Computed values

| Crystal | Symmetry | Case | Functional | Result | measured |
|---|---|---|---|---|---|
| SrPtSi3 | I4mm, tetragonal | - | r2SCAN meta-GGA | volume 18.5 Å3/atom | - |
| Al2SeS | R3m | sheet, 3 layers | DFT-LDA | cleavage energy 0.16 J m⁻² | - |
| CaZn2P2 | P-3m1, trigonal | - | HSEsol | volume 18.7 Å3/atom | volume = 19.31 Å³/atom (diffraction) |
| ordered CdS0.5Se0.5 | P-4m2, tetragonal | uniaxially strained by -1% along [001] | DFT (PBEsol) | lowest optical-branch frequency at the BZ center (negative for an imaginary mode) 47.49 cm⁻¹; average lattice thermal conductivity at 300 K 9.247 W/mK; phonon thermal conductivity κph in the plane normal to c at 300 K 9.462 W/mK; phonon thermal conductivity along the c-axis at 300 K 8.816 W/mK; mean phonon thermal conductivity κph at 300 K, excluding phonon-isotope scattering 9.537 W/mK | - |